How well do first-principles methods describe CdIn2S4 (Fd-3m)?

### Electronic dielectric constant
| source | value | notes |
|---|---|---|
| r2SCANh | 6.04 | calculated |
| HSE06+D3 | 6.03 | calculated |
| PBE+D3 | 7.15 | calculated |
| PBE | 7.3 | calculated |
| r2SCAN with independent particles and HSE06's gap, on the r2SCAN structure | 6.19 | calculated |
| LDA | 7.51 | calculated |
| r2SCAN0 | 5.75 | calculated |
| r2SCAN | 6.36 | calculated |
| HSEsol | 6.17 | calculated |
| r2SCAN+D3 | 6.34 | calculated |
| PBE0 | 6.03 | calculated |
| HSE06 | 6.08 | calculated |
| PBEsol | 7.37 | calculated |
| revPBE | 7.22 | calculated |
| measured | 6.5 | - |

### Thermal expansion at 300 K
| source | value | notes |
|---|---|---|
| r2SCAN | 8.5 10⁻⁶/K | calculated |
| measured | 8.4 10⁻⁶/K | spinel, 298 K |

### Direct gap
| source | value | notes |
|---|---|---|
| optB88-vdW | 0.95 eV | calculated |
| GW (G0W0 from r2SCAN) | 2.48 eV | calculated |
| LC-ωPBE, on the r2SCAN structure | 7.27 eV | calculated |
| PBE0 | 3.04 eV | calculated |
| LDA | 1.31 eV | calculated |
| mBJ | 2.87 eV | calculated |
| PBE | 1.15 eV | calculated |
| QSGW with the vertex, on the r2SCAN structure | 2.68 eV | calculated |
| revPBE+D3 | 1.54 eV | calculated |
| revPBE | 1.11 eV | calculated |
| HSE06 | 2.37 eV | calculated |
| HSE06, on the r2SCAN structure | 2.34 eV | calculated |
| G0W0 from r2SCAN, on the r2SCAN structure | 2.49 eV | calculated |
| r2SCAN | 1.88 eV | calculated |
| measured | 2.47 eV | smallest direct gap, 300 K, photovoltaic effect |

### C12
| source | value | notes |
|---|---|---|
| PBEsol | 64.49 GPa | calculated |
| r2SCAN | 65.2 GPa | calculated |
| PET-OMat-S (machine-learned potential) | 55.69 GPa | calculated |
| measured | 24.6 GPa | spinel, 300 K, Brillouin scattering |

### Volume
| source | value | notes |
|---|---|---|
| rVV10 | 24.12 Å³/atom | calculated |
| PBE | 23.87 Å³/atom | calculated |
| BLYP | 25.29 Å³/atom | calculated |
| SCAN | 23.06 Å³/atom | calculated |
| r2SCAN0 | 22.86 Å³/atom | calculated |
| PBEsol+D3 | 22.15 Å³/atom | calculated |
| LDA | 22.27 Å³/atom | calculated |
| PBEsol | 22.81 Å³/atom | calculated |
| r2SCAN | 23.24 Å³/atom | calculated |
| PBE0 | 23.12 Å³/atom | calculated |
| B3LYP | 24.23 Å³/atom | calculated |
| CHGNet 0.3.0 (machine-learned potential) | 24.04 Å³/atom | calculated |
| HSE06 | 23.16 Å³/atom | calculated |
| PBE+D3 | 23.06 Å³/atom | calculated |
| measured | 22.48 Å³/atom | diffraction |

### Heat capacity at 300 K
| source | value | notes |
|---|---|---|
| r2SCAN | 162.4 J/(K mol CdIn2S4) | calculated |
| measured | 166.8 J/(mol K) | heat capacity, 300 K |